Calculated properties

When a neutral Pd vacancy (14-fold site) in MgTi2Pd4Zn (space group R-3m) (32-atom cell, from the pure elements) is calculated with r²SCAN, the formation energy is 1.8 eV. When CaFe₂O(BO₃)₂ (space group R32, no. 155) is calculated with r2SCAN+U and HSE06, the static dielectric constant is 6. When the InₓAl₁₋ₓN (x = 0.0625)/AlₓGa₁₋ₓN (x = 0.3125) interface, (0001) orientation, at the in-plane lattice constant of AlN is calculated with HSE06+SOC, the electron barrier from the first layer into the second is -0.583 eV, the calculated first layer's gap is 4.974 eV and the calculated second layer's gap is 3.965 eV. We ran a hybrid's calculation of manganese's light (HSE06 ΔSCF on r2SCAN+U's structure, scaled to measurement) on Ca₄Be₃(SeO₄)F₁₂ (space group P4̄m2, no. 115) and found that its energy of Mn²⁺'s emission is 2.68 eV. We ran r²SCAN on V6RhAs (space group Pm-3) and found that its field gradient Vzz (V) is 3.60 ×10²¹ V/m², its field gradient's asymmetry (V) is 0.62, its quadrupole coupling size (V) is 4.53 MHz, its highest NQR line (V) is 0.932 MHz, its field gradient Vzz (Rh) is 0.00 ×10²¹ V/m² and its field gradient Vzz (As) is 0.00 ×10²¹ V/m². When MoPt₃ (space group Pmmm, no. 47) is calculated with MN15-L, the density of states within about 0.4 eV of the Fermi level is 0.748 states/eV per atom. When Cs₂Al₂O(AsO₄)₂ (space group P1̄, no. 2) (at 300 K) is calculated with r²SCAN, the lattice thermal conductivity within one 100 nm grain (a) is 1.3 W/(m K), the lattice thermal conductivity within one 100 nm grain (b) is 1.4 W/(m K) and the lattice thermal conductivity within one 100 nm grain (c) is 0.69 W/(m K). We ran BLYP on half-Heusler HoNiSb and found that its lattice constant a is 6.446 Å. Experiment gives it a = 6.262 Å (MgAgAs type (half-Heusler)).